First-principles data

ferrous oxide in P321
functional: r²SCAN+U
net magnetization: 0.00 T
magnetic energy difference ΔE = E_other − E_FM (lowest-energy other order): -53 meV per magnetic atom

Ca2FeN2 in C2/m
functional: r²SCAN
net magnetization: 0.00 T
magnetic energy difference ΔE = E_other − E_FM (lowest-energy other order): -344 meV per magnetic atom

LaMnSbO in P4/nmm
functional: r²SCAN+rVV10
net magnetization: 0.00 T

Ba2MnTiO6 in Fm-3m
functional: r²SCAN
net magnetization: 0.00 T

AgCrSe2 in R3m
functional: GGA-PBE
net magnetization: 0.00 T
magnetic energy difference ΔE = E_other − E_FM (lowest-energy other order): -1 meV per magnetic atom
experiment: saturation moment per atom = 0.7 μB (hexagonal delafossite-type, polar R3m, single crystal, in a saturating field, pulsed-field magnetization)

Na2OsTaO6 in P21/c
functional: r²SCAN
net magnetization: 0.00 T
abs(P(E_F)): 0.0 %
magnetic energy difference ΔE = E_other − E_FM (lowest-energy other order): -170 meV per magnetic atom

corundum-type vanadium(III) oxide in R-3c
functional: r²SCAN+U
net magnetization: 0.00 T

NiTcO3 in R3
functional: r²SCAN+U
net magnetization: 0.00 T